Simulation summary

## PtLi₂ in Fm3̄m, no. 225
PBE results
theoretical minimum direct energy gap: 0.38 eV

## TiB₂ in P6/mmm, no. 191, on the lattice of ZrB2
PBEsol results
avg. NN distance rNN: 2.057 angstrom
average distance from the Ti site to its 12 nearest neighbors: 2.528 angstrom

## Ag₂SrGeS₄ in I222, no. 23
r²SCAN+rVV10 results
average electron effective mass: 0.27 mₑ

## AuKSe in Cmcm, no. 63
r²SCAN+rVV10 results
ρ: 6.11 g/cm³
energy above the convex hull of competing phases: -23 meV/atom
energy of cohesion: 3.28 eV atom⁻¹

## NaCo₂O₄H in P2₁/m, no. 11
r2SCAN results
ρ: 5.04 g/cm³
energy above the convex hull of competing phases: 0 meV/atom
energy of cohesion: 4.44 eV atom⁻¹

## LuOI in P4/nmm, no. 129
vdW-DF-cx results
ρ: 7.89 g/cm³
energy above the convex hull of competing phases: -98 meV/atom

## δ-WC
LDA results
DOS near EF (about ±0.2 eV): 0.147 states/eV per atom

## Si in P3₁21, no. 152
r2SCAN results
E_form: 0.10 eV atom⁻¹

## WTaS₄ in Cm, no. 8, 2D sheet, 2 layers
LDA results
electron work function: 6.00 eV

## HfNiBi in F-43m
r2SCAN results
E_form: -0.23 eV atom⁻¹

## SrGa2Te4 in I422
HSE06 results
magnetic moment per atom: 0.00 μB per atom

## Rb₅TeCl₃ in R3m, no. 160
r²SCAN+rVV10 results
ρ: 3.28 g/cm³
energy above the convex hull of competing phases: 72 meV/atom
energy of cohesion: 3.03 eV atom⁻¹

## MgCa₂TeO₆ in P2₁/c, no. 14
r2SCAN results
ρ: 4.67 g/cm³
energy above the convex hull of competing phases: -24 meV/atom
energy of cohesion: 5.07 eV atom⁻¹

## HgCdSSe in P3m1, no. 156, +0.8% uniaxial strain along [0001]
HSE06 results
theoretical bandgap energy: 0.49 eV

## Rh₆CaSi₄ in P6̄m2, no. 187
PBEsol with the coupling to phonons results
Sommerfeld coefficient: 10.19 mJ/(mol K²)

## Pd₂CaNaH₄ in P4/mmm, no. 123
r2SCAN results
magnetic moment per atom: 0.00 μB per atom

## GaSrGeH in P3m1, no. 156
PBEsol results
volume: 18.6 Å³/atom

## NiTiGe half-Heusler
PBEsol results
lowest optical phonon frequency at Γ (imaginary shown as negative): 245.9 cm⁻¹
average electronic part of the relative permittivity: 21.68
average lattice thermal conductivity at 300 K: 24.25 W m-1 K-1
lattice thermal conductivity (κxx + κyy + κzz)/3 at 300 K with one isotope per element: 27.17 W m-1 K-1
orientationally averaged refractive index in the long-wavelength limit: 4.657
birefringence (ne − no): 0.000

## Lu₃NS₃ in R3c, no. 161
r2SCAN results
ρ: 7.87 g/cm³
energy above the convex hull of competing phases: 145 meV/atom
energy of cohesion: 5.88 eV atom⁻¹

## InScN₂ in C2/m, no. 12, (010) facet, 4.8 Å film
vdW-DF-cx results
remark: doubtful: it includes the strain energy of another functional's geometry
surface formation energy: 2.59 J m-2

## fourfold vacancy beside Sr in HfO2 at Δμ(O) = −3 eV
r²SCAN (Freysoldt) results
first-electron trap depth: 1.55 eV
ionic relaxation energy for the first excess electron: 1.04 eV

## ZnBePd₂ in P4/mmm, no. 123
PBEsol results
intrinsic resistivity at 300 K: 4.8 micro-ohm cm

## NaLi3Au2Bi2 in Pm
PBE results
E_form: -0.40 eV atom⁻¹

## InGaAlN3 in Cm
LDA results
remark: doubtful: it includes the strain energy of another functional's geometry
E_form: -1.00 eV atom⁻¹

## Ni₂AuFe in R3̄m, no. 166
SevenNet-0 (machine-learned potential) results
bulk elastic modulus: 136 GPa

## CaAlSi in P63/mmc
r²SCAN with the coupling to phonons results
electronic heat capacity coefficient γel (r2SCAN functional): 3.99 mJ/(mol K²)

## PtZrSi in F4̄3m, no. 216, interstitial helium atom (Heᵢ)
r2SCAN results
He–host binding energy for a single guest atom: -1.14 eV
relaxation volume of one He interstitial: 2.7 Å³
net spin moment change of the simulation cell after inserting one helium atom: 0.00 μ_B

## Li₂NaSb in Fm3̄m, no. 225
PBEsol results
lowest optical phonon frequency at Γ (imaginary shown as negative): 141.6 cm⁻¹
average lattice thermal conductivity at 300 K: 3.539 W m-1 K-1
lattice thermal conductivity (κxx + κyy + κzz)/3 at 300 K with one isotope per element: 3.626 W m-1 K-1

## MnNbP in Pnma, no. 62, double counting: fixed, kelvin: 600
PBEsol+DMFT at 600 K with a fixed double counting results
magnetic-ion character at the poorer band edge in DMFT, set to 0 if gapless or if a wide band determines the gap: 0.0 %
DMFT lasting moment m averaged over the Mn sites: 1.4 μ_B

## AlIn₂As₃ in Imm2, no. 44
PBEsol results
ρ: 5.069 g/cm³
avg. NN distance rNN: 2.517 angstrom
length of lattice vector a: 4.206 angstrom
lattice parameter b: 12.61 angstrom
c-axis length: 5.947 angstrom
average distance from the As site to its 4 nearest neighbors: 2.577 angstrom

## ThGe in Fm3̄m, no. 225
PBEsol, at 300 K with vibrations results
atomic volume at 300 K with phonon contributions (PBEsol): 27.36 Å³/atom
lab value: volume 27.45 Å³/atom (diffraction)

## CuAgRhRu in F4̄3m, no. 216
MACE-MPA-0 (machine-learned potential) results
remark: doubtful: the cell is unstable against strain in DFT
C11: 142.3 GPa
C12: 159.2 GPa
C44: 84.92 GPa